Computed values

cesium strontium ytterbium antimonide (Cs2SrYbSb2) (P-4m2, No. 115) was studied in r2SCAN+rVV10, where its number of electrons in occupied 5p states per Cs atom equals 5.9, its occupied Cs 5p band center relative to the valence band maximum equals -10.74 eV, its number of electrons in occupied 5d states per Yb atom equals 1.4, its number of electrons in occupied 4f states per Yb atom equals 13.9, its occupied Yb 4f band center relative to the valence band maximum equals -0.03 eV and its number of electrons in occupied 5s states per Sb atom equals 1.6.
Y2Cu3Zn (R-3m) was studied in PBEsol, where its elastic constant C33 equals 145.2 GPa, its elastic constant C44 equals 34.37 GPa, its orientationally averaged unscreened plasma frequency equals 4.402 eV, its Drude plasma frequency for light polarized in the basal plane equals 4.390 eV, its ωp ∥ c equals 4.427 eV and its orientation-averaged ρλ product equals 11.51 10⁻¹⁶ Ω m².
SrCrCoP2 (I-4m2) was studied in r²SCAN, where its slope of ln(magnetic moment) vs. ln(volume) equals 2.20 and its bulk modulus equals 66.4 GPa.
Within r2SCAN+rVV10, Fm-3m CaF2(110) on Pna21 ZnSiN2(010) is found to have a work of interfacial separation of 1.11 J/m^2, a shortest nearest-neighbour distance across the interface of 1.66 Å and an interface dipole Δ of -2.14 eV.
Within r²SCAN, Ge2O3F2 (C2/c) is found to have a Fröhlich polaron coupling constant αe of conduction-band electrons of 1.76, a binding energy of the large electron polaron of 126.8 meV, an electron large-polaron effective mass of 0.469 mₑ, a dimensionless Fröhlich parameter α (holes) of 7.19, a mean LO-phonon energy ELO of 71 meV and an electronic dielectric constant used for the polaron calculation of 3.43.
CuCm2(SO4)2(TeO3)2 (P-1, No. 2) was studied in r2SCAN+U, where its ΔEf equals -2.02 eV atom⁻¹.
Within r²SCAN, HfGeN2O (Cc, No. 9) (-1% (001) biaxial strain) is found to have a calculated smallest direct gap of 3.927 eV.
Y8As3Se4 (C2/m) was studied in r2SCAN+rVV10, where its ΔEf equals -1.85 eV atom⁻¹.
Within PBEsol+DMFT, the Cr-Ni compound CrNi (P4/mmm, No. 123) is found to have a calculated band gap of 0.00 eV.
Within HSE06, copper silver cadmium iodide (CuAgCdI4) (C2, No. 5) is found to have a hole effective mass (harmonic mean over directions) of 0.644 mₑ and an enthalpy of mixing ΔH_mix from the I-42m end members Ag2CdI4 and Cu2CdI4 of -0.042 meV/atom.
Be2SnSiP4 (I-4, No. 82) was studied in r²SCAN, where its powder d_eff equals 23.6 pm/V, its maximum second-order NLO coefficient d for co-polarized fundamental and SH waves equals 32.3 pm/V and its Miller's rule coefficient Δ equals 0.041 pm/V.
zirconium palladium platinum silicide (ZrPdPtSi2) (I-4m2, No. 119) was studied in PBEsol, where its spectral reflectance at 589 nm equals 51.51 %, its n(589 nm) equals 3.059, its imaginary refractive index (589 nm) equals 2.960, its n(193 nm) equals 1.788 and its imaginary refractive index (193 nm) equals 2.146.
A (112) slab of Eu-Au-In compound EuAuIn4 (Cmcm, No. 63) (outermost layer In, subsurface Au) was studied in r²SCAN, where its surface energy per unit area equals 0.60 J/m^2.
Within r²SCAN, a (01-12) slab of BaBON (R-3c, No. 167) (remark: about 1.4 eV more on a face of like energy; the crystal distorts in a learned potential) is found to have an E_vac − E_CBM (semilocal DFT) of -0.56 eV and a surface IE (semilocal DFT) of 2.62 eV.
Within r2SCAN+rVV10 with HSE06 band edges, I on Te's site in InGeTe3 (R-3) (in the growth that favours it most) is found to have a formation energy ΔEf with the Fermi level at the center of the bandgap of 0.75 eV.
A (110)-oriented film of Sr-Mg-La-In compound SrMgLaIn (thickness ~14 Å, Cd replacing the outermost In atoms) was studied in HSE06, where its DOS near EF (about ±0.2 eV) equals 0.764 states/eV per atom.
scandium rhodium ruthenium germanide (Sc3RhRu2Ge3) (Amm2, No. 38) was studied in r²SCAN, where its calculated band gap equals 0.00 eV.
Within r2SCAN+rVV10 with HSE06 band edges, Rb2O(111) [Fm-3m] with a WS2(0001) [P6_3/mmc] overlayer is found to have a band offset VBM(WS2) − VBM(Rb2O) of -0.455 eV and a band offset CBM(WS2) − CBM(Rb2O) of -1.70 eV.
Cd3ZnS3Te (P3m1, No. 156) was studied in PET-OMAD-S (machine-learned potential), where its cell volume per atom equals 25.4 Å³/atom.
A (103) slab of Ta-V-Re compound Ta2VRe2 (P4/mmm, No. 123) was studied in r²SCAN, where its WF equals 4.39 eV.
A (10-11) slab of Ti2GaN MAX phase (outermost layer half a plane of N, subsurface Ga) was studied in r²SCAN, where its outward shift δz of outer N atoms with respect to mid-slab equals -0.20 Å.
Within RPA@PBEsol, the Fe-Al compound FeAl (Pm-3m, No. 221) (remark: doubtful: it includes the strain energy of another functional's geometry) is found to have an energy relative to the Pnma phase of -41.77 meV/atom.
Within r2SCAN shifted to the HSE06 gap, scheelite-type YVO4 (I41/a) is found to have a n(0) of 2.16, a clamped-ion dielectric permittivity ε(∞) of 4.65, a n(589 nm) of 2.22, a long-wavelength Δn of 0.113, a birefringence at 589 nm of 0.126 and an Abbe coefficient of 25. In the lab, YVO4 (tetragonal, I41/amd) shows a refractive index of 2.1 (single crystal, average index) and a size of the birefringence of 0.23 (single crystal, at 589 nm).
UPSe (P4/nmm, No. 129) was studied in HSE06, where its magnetization M equals 0.73 μB per atom. As measured, UPSe (I4/mmm) has a saturation moment per atom of 0.3433 μB (5 K, spontaneous moment from easy-axis magnetisation).